Crystal; Symmetry; System; Method; Result; measured
orthorhombic CsMgAlP2; Cccm; temperature: 300; Boltzmann equation in r2SCAN; "average lattice thermal conductivity at room temperature from the Boltzmann transport equation with r2SCAN 4.49 W/(m K); smallest principal value of the lattice thermal conductivity tensor at room temperature calculated with the r²SCAN functional 1.22 W/(m K); lattice thermal conductivity anisotropy κ_max/κ_min at room temperature (r2SCAN) 5.5; mean phonon Γ/ω (r2SCAN, 300 K) 1.2 %; wave-like tunneling fraction of the lattice thermal conductivity at room temperature from the Boltzmann transport equation with r2SCAN 2.25 %"; -
monoclinic MgGa2Si2As4; C2/m; temperature: 300; Boltzmann equation in r2SCAN+rVV10; "average lattice thermal conductivity at room temperature from the Boltzmann transport equation with r2SCAN 5.63 W/(m K); vdW-corrected r2SCAN phonon thermal conductivity κ_ph in the direction of poorest heat conduction at room temperature 2.90 W/(m K); ratio of the largest to the smallest principal lattice thermal conductivity at room temperature in r2SCAN with van der Waals interactions 2.5; mode-averaged phonon linewidth normalized by frequency at room temperature in r2SCAN with van der Waals corrections 1.6 %; wave-like tunneling fraction of the lattice thermal conductivity at room temperature from the Boltzmann transport equation with r2SCAN 2.53 %"; -
rhombohedral perovskite LaAlO3; -; temperature: 300; Boltzmann equation in r2SCAN; "average lattice thermal conductivity at room temperature from the Boltzmann transport equation with r2SCAN 9.82 W/(m K); lattice thermal conductivity along the least conductive direction at room temperature (BTE, r2SCAN) 9.24 W/(m K); ratio of largest to smallest principal lattice thermal conductivity at room temperature from the phonon Boltzmann equation at the r²SCAN level 1.19; mean relative phonon linewidth at room temperature (BTE, r2SCAN) 2.06 %; wave-like tunneling fraction of the lattice thermal conductivity at room temperature from the Boltzmann transport equation with r2SCAN 7.61 %"; thermal conductivity = 11.5 W/(m K) (295 K, dc heated bar)
chalcopyrite BeGeN2; -; temperature: 300; Boltzmann equation in r2SCAN; "average lattice thermal conductivity at room temperature from the Boltzmann transport equation with r2SCAN 78.85 W/(m K); smallest principal value of the lattice thermal conductivity tensor at room temperature calculated with the r²SCAN functional 74.2 W/(m K); ratio of largest to smallest principal lattice thermal conductivity at room temperature from the phonon Boltzmann equation at the r²SCAN level 1.19; mean relative phonon linewidth at room temperature (BTE, r2SCAN) 0.23 %; wave-like tunneling fraction of the lattice thermal conductivity at room temperature from the Boltzmann transport equation with r2SCAN 0.39 %"; -
monoclinic ordered Mg2.75Hg0.25As2; Cc; temperature: 300; Boltzmann equation in r2SCAN+rVV10; "average lattice thermal conductivity at room temperature from the Boltzmann transport equation with r2SCAN 1.00 W/(m K); lattice thermal conductivity along the least conductive direction at room temperature (BTE, r2SCAN) 0.85 W/(m K); ratio of largest to smallest principal lattice thermal conductivity at room temperature from the phonon Boltzmann equation at the r²SCAN level 1.37; mode-averaged phonon linewidth normalized by frequency at room temperature in r2SCAN with van der Waals corrections 2.5 %; off-diagonal share of the phonon thermal conductivity at room temperature (r2SCAN including dispersion interactions) 33 %"; -
rhombohedral CdCl2; R-3m; temperature: 300; Boltzmann equation in r2SCAN+rVV10; "average lattice thermal conductivity at room temperature from the Boltzmann transport equation with r2SCAN 2.78 W/(m K); vdW-corrected r2SCAN phonon thermal conductivity κ_ph in the direction of poorest heat conduction at room temperature 0.94 W/(m K); ratio of largest to smallest principal lattice thermal conductivity at room temperature from the phonon Boltzmann equation at the r²SCAN level 3.94; mode-averaged phonon linewidth normalized by frequency at room temperature in r2SCAN with van der Waals corrections 4.6 %; wave-like tunneling fraction of the lattice thermal conductivity at room temperature from the Boltzmann transport equation with r2SCAN 4.55 %"; -
Ca2PrAs2Br; P-3m1; temperature: 300; Boltzmann equation in r2SCAN+rVV10; "average lattice thermal conductivity at room temperature from the Boltzmann transport equation with r2SCAN 2.25 W/(m K); vdW-corrected r2SCAN phonon thermal conductivity κ_ph in the direction of poorest heat conduction at room temperature 1.23 W/(m K); ratio of the largest to the smallest principal lattice thermal conductivity at room temperature in r2SCAN with van der Waals interactions 2.2; mode-averaged phonon linewidth normalized by frequency at room temperature in r2SCAN with van der Waals corrections 1.9 %; wave-like tunneling fraction of the lattice thermal conductivity at room temperature from the Boltzmann transport equation with r2SCAN 4.19 %"; -
orthorhombic WMoO2S2; Pmc21; temperature: 300; Boltzmann equation in r2SCAN+rVV10; "average lattice thermal conductivity at room temperature from the Boltzmann transport equation with r2SCAN 62.83 W/(m K); vdW-corrected r2SCAN phonon thermal conductivity κ_ph in the direction of poorest heat conduction at room temperature 4.69 W/(m K); ratio of largest to smallest principal lattice thermal conductivity at room temperature from the phonon Boltzmann equation at the r²SCAN level 23.45; mode-averaged phonon linewidth normalized by frequency at room temperature in r2SCAN with van der Waals corrections 0.3 %; wave-like tunneling fraction of the lattice thermal conductivity at room temperature from the Boltzmann transport equation with r2SCAN 0.00 %"; -